Computed values

* orthorhombic Y4CrOS6 (Pmn2_1): r²SCAN c-axis hole mass m_h,c 2.8 mₑ, hole effective mass along [100] 5.6 mₑ
* Ni4Pt5 (I4/mmm): r²SCAN enthalpy of formation -0.08 eV per atom
* orthorhombic MgAu3Zn4 (Immm): r²SCAN N(E_F) with SOC 0.23 per eV per atom
* SrTiN2 (P4/nmm), electrons: HSE06 with spin–orbit coupling Seebeck coefficient at 600 K and a carrier concentration of 1e+18 cm⁻³ -528 μV K⁻¹, Seebeck coefficient at 600 K and a carrier concentration of 1e+19 cm⁻³ -330 μV K⁻¹, Seebeck coefficient at 600 K and a carrier concentration of 1e+20 cm⁻³ -136 μV K⁻¹
* ilmenite-type NiMnO3, calculated at 300 K: r²SCAN+U κ_L ∥ a (within one 100 nm grain) 13 W m-1 K-1, b-axis lattice thermal conductivity of a single 100 nm grain 13 W m-1 K-1, c-axis lattice thermal conductivity of a single 100 nm grain 11 W m-1 K-1
* monoclinic ordered BeGeAs0.5P1.5 (C2), Al-on-Be substitution (Al_Be), optimal growth conditions for forming the defect: r²SCAN with HSE06 band edges formation energy at the VBM for charge state +1 -0.18 eV, formation energy at the VBM for charge state 0 1.25 eV
* cubic ZnSe(110) with a tetragonal SmSF(001) overlayer: r²SCAN+rVV10 with HSE06 band edges (remark: 4f levels left out) VBO (SmSF relative to ZnSe) -1.20 eV, CBO (SmSF relative to ZnSe) -1.51 eV
* hexagonal CaSb (P-62m): r²SCAN+rVV10 Bader volume averaged over Ca sites 15.7 Å^3, Bader volume averaged over Sb sites 48.6 Å^3
* Pm-3m YZn(110) on Fm-3m MgO(100): r²SCAN+rVV10 shortest film–substrate distance 2.37 angstrom
* β-V2O5, native O interstitial (O_i): r²SCAN+rVV10 with HSE06 band edges ZPL position for hole capture by a center of charge 0 2.00 eV, Franck–Condon shift for hole capture at charge 0 0.93 eV, vertical emission energy for radiative hole capture by the 0 state 1.07 eV, luminescence band width at room temperature for capture of a hole by the defect with charge 0 0.66 eV
* monoclinic C6H15N3O7 (P2_1), pressure: 1.5 GPa: r²SCAN+D3(BJ) cell length a 7.300 angstrom, lattice constant b 5.332 angstrom, mass per unit volume 1.650 g/cm3, average nearest-neighbor distance ⟨d_NN⟩ 1.119 angstrom, shortest H nearest-neighbour distance 1.021 angstrom, volumetric change -6.598 %; vs measured: C6H15N3O7 (P21): a = 7.851, b = 5.441, c = 12.806 Å (X-ray diffraction, on the paper's own axes)
* tetragonal YMgBePN4 (I-4): an estimate of Ce³⁺'s light (PBEsol ΔSCF and a learned potential's force constants, scaled to measurement) estimated photon energy of 5d → 4f emission from trivalent cerium 2.45 eV